{"compound": "Zr3V", "space_group": "Fm-3m", "method": "r2SCAN meta-GGA", "remark": "doubtful: it includes the strain energy of another functional's geometry", "mixing energy relative to V and Zr in the Im-3m structure [meV per atom]": 8.025}
{"compound": "Ba3Sr2Ge3", "space_group": "Fmm2", "method": "r2SCAN meta-GGA", "spin polarization P of the electric current (P < 0 for minority spin) [%]": 0.0, "smallest principal plasma frequency [eV]": 0.62, "largest plasma energy ħω_p along any direction [eV]": 0.93, "ρλ product [10⁻¹⁶ Ω m²]": 240.7, "resistivity–mean free path product along the most favorable axis [10⁻¹⁶ Ω m²]": 176.7, "highest ρλ among the transport axes [10⁻¹⁶ Ω m²]": 374.0}
{"compound": "Ba2H3Cl", "space_group": "P-3m1", "method": "r²SCAN+rVV10", "net magnetic moment μ [μ_B/atom]": 0.0}
{"compound": "CsRuIrAs2", "space_group": "I-4m2", "method": "r2SCAN meta-GGA", "ρ(300 K) [micro-ohm cm]": 26}
{"compound": "K3HS2O8", "space_group": "C2/c", "method": "r2SCAN meta-GGA", "cell volume per atom [Å^3/atom]": 14, "experiment": "volume = 14.22 Å³/atom (294 K, diffraction)"}
{"compound": "wurtzite AgBr", "space_group": "P63mc", "method": "HSE06@PBE", "calculated Eg [eV]": 2.3, "experiment": "AgBr (Fm-3m): band gap = 2.5 eV (powder, UV-vis diffuse reflectance)"}
{"compound": "LaN", "space_group": "R3m", "method": "an optimally tuned hybrid with spin-orbit coupling", "calculated Eg [eV]": 1.3}
{"compound": "BaYCuTe3", "space_group": "Cmcm", "method": "HSE06 hybrid DFT", "calculated minimum direct band gap [eV]": 1.52, "crystal density [g/cm³]": 5.91, "ΔE vs. competing phases [meV per atom]": -39}
{"compound": "Cr2O3F", "space_group": "Pmc2_1", "method": "r²SCAN+U", "crystal density [g/cm³]": 4.41, "electronic density of states at the Fermi level N(EF) [per eV per atom]": 0.062}
{"compound": "C15 SrIr2", "system": "+3% isotropic strain within the (001) plane", "method": "r²SCAN+SOC", "density of states within about 0.2 eV of the Fermi energy [states/eV per atom]": 0.984, "E(ε) − E(0) [meV per atom]": 20.37, "avg. in-plane stress (+ = tension) [GPa]": 5.576}
{"compound": "Zr3NbCuAl", "space_group": "C2", "method": "DFT (PBE)", "enthalpy of formation [eV/atom]": -0.2}
{"compound": "AlSb", "space_group": "F-43m", "system": "under uniaxial strain of +1.5% in the [110] direction", "method": "HSE06 hybrid DFT", "calculated Eg [eV]": 1.7, "experiment": "unstrained AlSb (F-43m): band gap = 1.62 eV (300 K)"}